r2SCAN+rVV10 gives D022 Pt3Ta in No. 139 a formation energy per atom of -0.76 eV atom⁻¹.

hybrid DFT (HSE06) gives CrSeO4F in No. 85 a spin-alignment-induced bandgap narrowing in HSE06 of 0.81 eV and a HSE06 electronic gap with all magnetic moments aligned parallel of 3.76 eV.

DFT (PBE) gives RuSm3 in No. 62 a density of 8.08 g cm⁻³, a ΔE vs. competing phases of -4 meV atom⁻¹ and a total density of states (TDOS) at E_F of 0.88 per eV per atom.

In the lab, NaNCO (R3m) shows a formation enthalpy of -405 kJ/mol (298.15 K, critically evaluated thermochemical data). DFT (r2SCAN) gives NaNCO in No. 160 a formation energy per atom of -1.08 eV atom⁻¹.

Experimentally, AlRh (Pm-3m) has a density of 8.1 g/cm³ (X-ray). DFT (r2SCAN) gives AlRh in No. 198 a density of 7.85 g cm⁻³, a ΔE vs. competing phases of 184 meV atom⁻¹, an atomization energy per atom of 5.50 eV atom⁻¹ and a total density of states (TDOS) at E_F of 0.16 per eV per atom.

MACE-MPA-0+D3(BJ) (machine-learned potential) gives a freestanding sheet of BiSbI6 in No. 146 (3L) a cleavage energy of 0.21 J/m².

DFT (r2SCAN) predicts that LiAlSi in F-43m (at 5 GPa) has a computed band gap E_g of 0.19 eV.

CHGNet 0.3.0 (machine-learned potential) gives TiCl2 in No. 225 a frequency of the lowest Γ-point optical mode (negative values denote imaginary frequencies) of -172.6 cm-1.